{"compound": "Ba0.5Sr0.5ZrO3/Ba0.5Sr0.5HfO3 on BaSnO3(001)", "method": "a dielectric-dependent hybrid + spin-orbit coupling", "hole barrier from the first layer into the second [eV]": 0.027, "calculated first layer's gap [eV]": 5.492, "calculated second layer's gap [eV]": 6.001}
{"compound": "PdCu₃N", "space_group": "Pm3̄m", "method": "r2SCAN", "nearest neighbours (Cu–N) [Å]": 1.92, "nearest neighbours (Pd–Cu) [Å]": 2.72}
{"compound": "Al3InPAsSb2", "space_group": "Amm2", "method": "r2SCAN+D3(BJ)", "lowest optical phonon at the zone centre (negative if imaginary) [cm⁻¹]": 54.51}
{"compound": "NiCoTeO₆", "space_group": "P4₂nm", "method": "HSE06", "electronic permittivity": 10.0, "refractive index": 3.16, "birefringence": 0.018, "reflectance below the gap": 0.270, "electronic polarisability [Å³ per formula unit]": 16.2}
{"compound": "Zr2Au3", "space_group": "I4/mmm", "method": "r2SCAN", "states at Fermi level with spin-orbit coupling [per eV per atom]": 0.63}
{"compound": "Zr2TiAl3", "space_group": "P63/mmc", "method": "r2SCAN", "electrons per atom (filled shells, Zr 4d)": 3.1, "band centre from the Fermi level (filled shells, Zr 4d) [eV]": -1.51, "electrons per atom (filled shells, Ti 3d)": 2.9, "band centre from the Fermi level (filled shells, Ti 3d) [eV]": -1.36, "electrons per atom (filled shells, Al 3p)": 2.4, "band centre from the Fermi level (filled shells, Al 3p) [eV]": -2.97}
{"compound": "Sr₂CaLaSe₄", "space_group": "P2/m", "method": "r2SCAN+rVV10", "interband ε2 (3 eV)": 0.26, "interband ε2 (5 eV)": 6.5}
{"compound": "BiCu₂O₂(AsO₄)", "space_group": "Pnma", "method": "r2SCAN", "sizes of spin moments (with spin-orbit coupling, Cu) [μB]": 0.63}
{"compound": "TiAu4", "space_group": "I4/m", "system": "at 300 K", "method": "r2SCAN", "frequency below which heat is carried (50%) [cm-1]": 45, "frequency below which heat is carried (90%) [cm-1]": 102}
{"compound": "body-centered cubic Ta", "system": "-1.2% uniaxial deformation along [111]", "method": "r2SCAN", "resistivity times mean free path, ρλ (in the basal plane) [10⁻¹⁶ Ω m²]": 4.316, "resistivity times mean free path, ρλ (along c) [10⁻¹⁶ Ω m²]": 4.329, "energy relative to the unstrained cell [meV/atom]": 1.218, "uniaxial stress, positive in tension [GPa]": -2.042}
{"compound": "YMn₂Si₂", "space_group": "I4/mmm", "system": "Ga replacing Si, 10% Ga-doped", "method": "r2SCAN", "density of states within about 0.4 eV of the Fermi level [states/eV per atom]": 0.507, "spin polarisation near the Fermi level [%]": -29.34, "net spin moment of the cell [μB]": 21.24, "largest spin moment on one atom [μB]": 2.426}
{"compound": "cristobalite-like GeSe₂", "space_group": "I4̄2d", "method": "HSE06", "calculated least direct gap [eV]": 2.71, "experimental value": "GeSe2 (P21/c): band gap 2.5 eV (crystalline)"}
{"compound": "Fe2CoPd3Ni2", "space_group": "R3m", "method": "MACE-MPA-0 (machine-learned potential)", "elastic constant C44 [GPa]": 61.74, "Poisson's ratio (Hill average)": 0.328, "longitudinal speed of sound in a polycrystal [km/s]": 5.200, "transverse speed of sound in a polycrystal [km/s]": 2.631, "elastic Debye temperature [K]": 371.8}
{"compound": "Ba₂Ge", "space_group": "Pnma", "method": "r2SCAN + spin-orbit coupling", "remark": "The undoped crystal's own electrons and holes change the coefficient by 10 μV/K or more up to 10¹⁸ per cm³ at 300 K, up to 10¹⁹ at 600 K and up to 10²⁰ at 900 K, and the second set's often at heavier doping and lower temperature too. Those values, of which some even have their sign reversed, hang on the gap, and on giving electrons and holes the same relaxation time. r2SCAN usually makes a gap too narrow. HSE06 gives these bands a gap of 0.33 eV", "undoped Seebeck coefficient (300 K) [μV/K]": -46, "undoped Seebeck coefficient (600 K) [μV/K]": -21}
{"compound": "P-4m2 InGaP2(112) [zincblende (110)] on I-42d ZnGeAs2(110), fit 2", "method": "r2SCAN+rVV10", "work of separation [J/m²]": 1.74, "shortest distance across [Å]": 2.32, "interface dipole [eV]": -0.07}
{"compound": "LaYIr₂P₂O₂", "space_group": "P4mm", "method": "r2SCAN", "interband ε2 (0.5 eV)": 0.45, "interband ε2 (0.75 eV)": 3.6, "interband ε2 (1 eV)": 3.8, "interband ε2 (1.25 eV)": 4.9, "interband ε2 (1.5 eV)": 5.1, "interband ε2 (2 eV)": 5.2}
{"compound": "ZnPbF₆", "space_group": "R3̄", "system": "+3% [11̄00] uniaxial strain, lateral dimensions fixed", "method": "PBE0+SOC", "remark": "without LO-TO splitting", "top optical phonon [cm-1]": 586}
{"compound": "Y₂BiPaO₈", "space_group": "P2/m", "method": "r2SCAN", "electrons per atom (filled shells, Y 4d)": 1.1, "band centre from the valence band top (filled shells, Y 4d) [eV]": -2.56, "electrons per atom (filled shells, Bi 6s)": 1.2, "band centre from the valence band top (filled shells, Bi 6s) [eV]": -8.94, "electrons per atom (filled shells, Bi 6p)": 1.1, "band centre from the valence band top (filled shells, Bi 6p) [eV]": -4.07}
{"compound": "TiCuBi", "space_group": "Pmma", "method": "r2SCAN+rVV10", "reflectance (450 nm) [%]": 52, "reflectance (550 nm) [%]": 50, "reflectance (633 nm) [%]": 52, "reflectance (650 nm) [%]": 53}
{"compound": "Co₃Rh₅", "space_group": "R3̄m", "system": "double counting: fixed, bands: r2scan, kelvin: 600", "method": "r2SCAN+DMFT at 600 K with a fixed double counting, paramagnetic", "paramagnet's gap by DMFT [eV]": 0.0, "paramagnet's largest lasting local moment along one axis by DMFT [μB]": 0.73, "largest instantaneous local moment along one axis by DMFT [μB]": 1.63}
{"compound": "Pd₄Ga₃Al", "space_group": "R3", "method": "r2SCAN", "interband ε2 (3 eV)": 12, "interband ε2 (5 eV)": 6.3}
{"compound": "interface between NbGa₃ and 4H-SiC(0001̄)", "method": "r2SCAN with HSE06 band edges", "remark": "this method failed its lab check", "electron barrier [eV]": 1.89, "hole barrier [eV]": 1.25}
{"compound": "Hf₂Se₃S", "space_group": "Pmn2₁", "system": "calculated at 600 K", "method": "r2SCAN+rVV10", "frequency below which heat is carried in 100 nm grains (50%) [cm-1]": 51, "frequency below which heat is carried in 100 nm grains (90%) [cm-1]": 104}
{"compound": "La₃MnInS₇", "space_group": "P6₃", "method": "r2SCAN", "largest spin moment within a sphere [μB]": 4.26, "mean spin splitting in the top 1 eV of filled states [eV]": 0.012, "mean spin splitting in the bottom 1 eV of empty states [eV]": 0.006, "best other order less best altermagnet [meV per magnetic atom]": 0.0}
{"compound": "Bi₂Ga₄O₉", "space_group": "Pbam", "method": "HSE06", "lattice constant a [Å]": 7.991, "lattice constant b [Å]": 8.323, "lattice constant c [Å]": 5.914, "experimental value": "a = 7.64, b = 8.114, c = 5.794 Å (293 K, diffraction, on the paper's own axes)"}
{"compound": "SrCuSb", "space_group": "P6₃/mmc", "method": "r2SCAN + spin-orbit coupling", "remark": "The undoped crystal's own electrons and holes change the coefficient by 10 μV/K or more up to 10¹⁹ per cm³ at 300 K, up to 10¹⁹ at 600 K and up to 10²⁰ at 900 K, and the second set's often at heavier doping and lower temperature too. Those values hang on the overlap, and on giving electrons and holes the same relaxation time. r2SCAN can close a real gap. HSE06 gives these bands a gap of 0.23 eV", "undoped Seebeck coefficient (a, 600 K) [μV/K]": 14, "undoped Seebeck coefficient (a, 900 K) [μV/K]": 25, "undoped Seebeck coefficient (c, 300 K) [μV/K]": -63, "undoped Seebeck coefficient (c, 600 K) [μV/K]": -54, "undoped Seebeck coefficient (c, 900 K) [μV/K]": -61}
{"compound": "SrBiS2F", "space_group": "P4/nmm", "system": "Li on Sr's site, in the growth that favours it most", "method": "r2SCAN+rVV10 with HSE06 band edges", "remark": "further charges may be stable; By its imaginary polar vibration the perfect crystal would distort at 0 K, and these numbers are for the undistorted form", "formation energy with Fermi level in mid gap [eV]": 1.49}
{"compound": "spinel-type K₂Zn(CN)₄", "method": "PBE0", "lattice constant a [Å]": 12.627, "experimental value": "a = 12.57 Å (H1_1 (spinel type), diffraction)"}
{"compound": "SrGeS₂", "space_group": "Pm", "method": "r2SCAN", "hole mass (harmonic mean over directions) [m_e]": 0.432}
{"compound": "CaIrGaSn", "space_group": "Cmc2₁", "method": "r2SCAN+SOC", "density of states within about 0.2 eV of the Fermi level [states/eV per atom]": 0.442}
{"compound": "spinel ZnSc₂Se₄", "system": "(111)-oriented surface, a half-occupied layer of Sc termination above Zn, from the bulk band edges", "method": "HSE06", "surface ionization energy [eV]": 4.9}
{"compound": "CsPaV₂O₈", "space_group": "P3̄m1", "method": "r2SCAN", "energy above hull [meV/atom]": 0.0, "cohesive energy [eV/atom]": 6.21, "density [g/cm³]": 4.00, "formation energy with spin-orbit coupling [eV/atom]": -2.959}